[PBEsol+DMFT] tetragonal VW3 in P4/mmm: electronic specific heat coefficient = 3.852 mJ/(mol K²)
[PBEsol+DMFT] orthorhombic Cu3FeSc4 in Pmmm: electronic specific heat coefficient = 14.960 mJ/(mol K²)
[PBEsol+DMFT] tetragonal CoMnMoTi in P4mm: electronic specific heat coefficient = 40.12 mJ/(mol K²)
[PBEsol+DMFT] rhombohedral Mo3N2 in R-3m: electronic specific heat coefficient = 7.470 mJ/(mol K²)
[PBEsol+DMFT] monoclinic HfSe3TeV in Pm: electronic specific heat coefficient = 41.718 mJ/(mol K²)
[PBEsol+DMFT] hexagonal NTi in P-6m2: electronic specific heat coefficient = 8.712 mJ/(mol K²); vs measured: NTi (B1, Fm-3m): Sommerfeld coefficient 3.3 mJ/(mol K²) (low-temperature specific heat)
[PBEsol+DMFT] B1 CTi, -1% [110] uniaxial strain: electronic specific heat coefficient = 0.694 mJ/(mol K²); vs measured: unstrained CTi (B1 (NaCl type), Fm-3m): Sommerfeld coefficient 0.51 mJ/(mol K²)
[PBEsol+DMFT] MoWRh2Co4 in Amm2: electronic specific heat coefficient = 30.856 mJ/(mol K²)
[PBEsol+DMFT] Ir2CoZn in I-4m2, (100) surface, 3.7 Å film: electronic specific heat coefficient = 23.228 mJ/(mol K²)
[PBEsol+DMFT] CsCl-type AlCo: electronic specific heat coefficient = 2.102 mJ/(mol K²)
[PBEsol+DMFT] trigonal As2BaLaNi2 in P-3m1, (11-20) surface plane, film 4.1 angstroms in thickness: electronic specific heat coefficient = 29.778 mJ/(mol K²)
[PBEsol+DMFT] tetragonal perovskite O3RuSr in I4/mcm, -1% (110) biaxial strain: electronic specific heat coefficient = 36.550 mJ/(mol K²); vs measured: O3RuSr (Pnma): Sommerfeld coefficient 30 mJ/(mol K²) (from 1 to 7 K, by relaxation calorimetry, on a polycrystal)